Computed values

Within DFT (r2SCAN), GdPd2S (space group Cmcm) is found to have an incompressibility of 107 GPa.
Within r2SCAN+rVV10, BiO2Y2 (space group I4/mmm) is found to have a ρ_calc of 6.98 g/cm³, an E_compound − E_competing phases of -71 meV per atom, a cohesive energy of the solid of 6.38 eV per atom and an electronic density of states at the Fermi level N(EF) of 0.12 per eV per atom.
C15 LaRh2 (space group Fd-3m) was studied in DFT (r2SCAN), where its ρ_calc equals 10.22 g/cm³, its mean nearest-neighbour distance equals 2.861 Å, its a-axis length equals 7.651 Å and its average La-site bond length (16 nearest neighbors) equals 3.207 Å. Experiment gives it a = 7.646 Å (C15, X-ray diffraction).
Within r2SCAN, from the elastic constants, Ni3Sb4Zr3 (space group I-43d) is found to have a longitudinal sound velocity vl (polycrystalline average) of 5.16 km s⁻¹, a polycrystalline transverse sound velocity of 2.89 km s⁻¹ and a Debye temperature (TD) derived from the elastic tensor of 360 K.
Fe3Nb2Re2 (space group P6/mmm) was studied in DFT (r2SCAN), where its maximum on-site magnetic moment equals 2.58 μB, its saturation magnetisation μ_0M_s equals 0.00 T, its abs((N_↑ − N_↓)/(N_↑ + N_↓)) at EF equals 0.0 % and its lowest energy among non-FM spin configurations, referenced to FM equals -84 meV per magnetic atom.
K2OSeCl4 (space group P4mm) was studied in DFT (r2SCAN), where its magnetic moment equals 0.0 Bohr magnetons per atom.
Cs3Pb4Tl (space group Cmcm) was studied in r2SCAN with spin-orbit coupling, where its spin splitting at the top of the valence band with the r2SCAN meta-GGA equals 0.000 meV, its αR (VBM, r2SCAN) equals 0.00 eV Å, its r2SCAN spin splitting at the conduction band minimum equals 0.000 meV, its αR (CBM, r2SCAN) equals 0.00 eV Å and its valley splitting at the valence band maximum (r2SCAN) equals 0.000 meV.
Ti2BS (space group R-3m) was studied in DFT (r2SCAN), where its shear elastic modulus equals 114 GPa and its Young's modulus equals 274 GPa.
Al2IrRh (space group P4/mmm) was studied in DFT (r2SCAN), where its min. optical phonon freq. at Γ (imag. as negative) equals 126.3 cm⁻¹, its phonon-induced electrical resistivity parallel to the basal plane at 300 K equals 5.442 micro-ohm cm, its phonon-induced electrical resistivity in the c direction at 300 K equals 5.741 micro-ohm cm, its electron-phonon coupling constant λ equals 0.169 and its electron MFP at 300 K equals 59.83 nm.
beta-BeH2O2 (gap: G0W0, wavelength: 157, thickness: 500) was studied in G₀W₀@r2SCAN, where its calculated G0W0 band gap to which the spectrum is shifted equals 9.11 eV.
Within DFT-PBEsol, wurtzite InN (under 5 GPa pressure) is found to have a volume per atom of 15 Å³ per atom. Measurements on InN (P63mc) at ambient pressure find a volume of 15.39 Å³/atom (diffraction).
B2 RuAl (space group Pm-3m) was studied in optB86b-vdW (remark: without LO-TO splitting), where its highest-frequency Γ mode without LO–TO splitting equals 316 cm⁻¹.
Within DFT-PBEsol, Li3SbO4 (space group I4/mmm) is found to have a min. optical phonon freq. at Γ (imag. as negative) of -135.9 cm⁻¹, an average ε∞ of 4.092, a zero-frequency electronic refractive index (directional average) of 2.023 and an optical anisotropy Δn (ne − no) of -0.037.
Within DFT (r2SCAN), ScS (space group P63/mmc) is found to have a phonon-induced electrical resistivity parallel to the basal plane at 300 K of 34.20 micro-ohm cm, a phonon-induced electrical resistivity in the c direction at 300 K of 19.69 micro-ohm cm, an electron-phonon coupling constant λ of 0.342 and an electron MFP at 300 K of 5.783 nm. As measured, ScS (Fm-3m) has a resistivity of 20 μΩ cm (300 K). As measured, ScS (rocksalt, Fm-3m) has an electron–phonon coupling constant of 0.61 (ceramic, by McMillan's formula, specific heat with McMillan formula).
Within DFT (r2SCAN), B2Y (space group I4/mmm) is found to have an in-plane ρ0 × λ (⊥ c) of 13.56 10⁻¹⁶ Ω m² and a ρ0λ along c of 6.598 10⁻¹⁶ Ω m².
Within r2SCAN+rVV10, Ba2F3I (space group P-3m1) is found to have a ρ_calc of 5.47 g/cm³, an E_compound − E_competing phases of 14 meV per atom and a cohesive energy of the solid of 5.14 eV per atom.
GeO8SiSn2 (space group Pmmm) was studied in DFT (r2SCAN), where its calculated electronic band gap equals 2.1 eV.
dolomite-type CdMgC2O6 (space group R-3) was studied in DFT-PBEsol, where its volume per atom equals 10 Å³ per atom. In experiments on it, the volume is 10.30 Å³/atom (diffraction).
PdSe (space group P4_2/mmc) was studied in SCAN, where its electronic density of states near the Fermi level (within about 0.2 eV) equals 0.167 states/eV per atom and its mean Fermi speed equals 2.599 10⁵ m/s.
KTaS2 (space group R-3m) was studied in DFT (r2SCAN), where its ρ_calc equals 5.79 g/cm³, its E_compound − E_competing phases equals 202 meV per atom, its cohesive energy of the solid equals 4.85 eV per atom and its electronic density of states at the Fermi level N(EF) equals 0.37 per eV per atom.
CsSb (space group P3_121) was studied in HSEsol, where its calculated electronic band gap equals 1.5 eV. Experimentally, CsSb (P212121) has a band gap of 0.8 eV.
Within DFT (r2SCAN), AgSc2Tc (space group Fm-3m) is found to have a volume per atom of 18 Å³ per atom.
InLa2NiO6 (space group P-1) was studied in r2SCAN+U, where its maximum on-site magnetic moment equals 1.07 μB, its saturation magnetisation μ_0M_s equals 0.09 T and its lowest energy among non-FM spin configurations, referenced to FM equals 8.2 meV per magnetic atom.
TlWO3 (space group Pm-3m) was studied in DFT (r2SCAN), where its RMS Fermi velocity vF,rms equals 7.72 10⁵ m/s.